First-principles data

In2CaCs3Br9 [P-3m1, no. 164] | r²SCAN+rVV10 | solar-weighted absorptance of an optically thick sample 83 % | luminous transmittance of a 10 nm thick film 95 % | spectral extent of optical hyperbolicity 0.00 eV | mean ε2 over 800–2500 nm (interband only, no Drude term) 4.8
SnSr3As4 [Pnma, no. 62], N_As center, 4c position, (x, y, z) = (0.18, 0.25, 0.79), growth chemical potentials minimizing the defect's E_form | r²SCAN+rVV10 with HSE06 band edges | defect formation energy E^f for a mid-gap Fermi level 1.57 eV
Zr6Ni16Ga7 [Fm-3m] | r²SCAN | volume-specific absorption cross-section σ_abs/V of a small sphere in H₂O (400–700 nm) 16 μm²/μm³ | volume-specific absorption cross-section σ_abs/V of a small sphere in H₂O (700–1350 nm) 4.9 μm²/μm³
MoK2H7 [C2/c, no. 15] | r²SCAN | C11 72.1 GPa | C12 22.3 GPa | C13 26.1 GPa | C22 70.4 GPa | C23 14.8 GPa | C33 94.0 GPa
Rh2NbZr6 [C2/m, no. 12] | r²SCAN | plasma frequency ωp 2.88 eV | vF,rms 2.87 ×10⁵ m/s | ρ0 × λ 18.4 ×10⁻¹⁶ Ω m² | ωp,min 2.65 eV | max. plasma freq. 3.03 eV | best-axis ρλ 17.0 ×10⁻¹⁶ Ω m²
Ni3RuSi2 [Pmc21] | r²SCAN | interband ε2 at 0.5 eV 63 | interband ε2 at 0.75 eV 52 | interband ε2 at 1 eV 35 | interband ε2 at 1.25 eV 27 | interband ε2 at 1.5 eV 24 | interband ε2 at 2 eV 20
Mn4MgCu3O12 [Im-3, no. 204] | r²SCAN+U | C11 428 GPa | C12 124 GPa | C44 107 GPa
Ba5Sb4 [Cmce, no. 64], O_Sb center, defect on 8d at 0.2, 0, 0, under the growth conditions where it forms most easily | r²SCAN+rVV10 with HSE06 band edges | formation energy in the +1 charge state with the Fermi level at the valence band maximum 1.48 eV | formation energy in the 0 charge state with the Fermi level at the valence band maximum 1.82 eV | formation energy in the -1 charge state with the Fermi level at the valence band maximum 2.26 eV
Zr3N2 [Immm, no. 71] | r²SCAN | first moment of the normalized zirconium partial phonon density of states 189 cm⁻¹ | first moment of the normalized nitrogen partial phonon density of states 476 cm⁻¹
CuMn2P2O8 [P-1, no. 2] | r²SCAN+U (remark: without LO-TO splitting) | highest-frequency Γ mode without LO–TO splitting 1088 cm⁻¹
TcTaSi [Pnma, no. 62] | Eliashberg theory (on r²SCAN's linear response, with PBEsol's spin-orbit correction) | Sommerfeld constant from r2SCAN with any spin-orbit coupling correction included 5.32 mJ/(mol K²) | anisotropic Eliashberg Tc with the r2SCAN functional (incl. SOC correction, if any) 2.9 K | total EPC strength 0.66 | isotropic Eliashberg Tc 2.9 K | spread of the SC gap Δ(k) over the FS (r2SCAN, incl. any SOC correction) 36 % | defect-free London length λL calculated with r2SCAN, including the spin-orbit correction if any 110 nm
SnSr2O4 [Cmce, no. 64], biaxial ε∥ = -3%, (100) plane | mBEEF | computed band gap Eg 3.89 eV; vs experimental value: unstrained SnSr2O4 (Cmce): optical gap = 4.6 eV (roughly, at an unstated temperature, by optical absorption)